Calculated properties

| formula | space group | theory | result | lab value |
|---|---|---|---|---|
| Y₄RhSb | P2₁/m | DFT (r2SCAN) | computed bandgap energy 0.00 eV | - |
| Mn | I4/mmm | DFT (r2SCAN) | formation energy from the elements 0.00 eV per atom | Mn (β, P4332): formation enthalpy = 2 kJ/mol (298 K) |
| LiVO₂(IO₃)₂ | P2₁/c | DFT (r2SCAN) | atomic volume 13.0 Å³/atom | volume = 13.16 Å³/atom (290 K, diffraction) |
| SrAg2AuIn | Imm2 | DFT (r2SCAN) | Sr 4d contribution to N(EF) in states per eV per Sr atom 0.35; Ag 4d contribution to N(EF) in states per eV per Ag atom 0.040; Au 5d contribution to N(EF) in states per eV per Au atom 0.059; In 5s contribution to N(EF) in states per eV per In atom 0.087; In 5p contribution to N(EF) in states per eV per In atom 0.62 | - |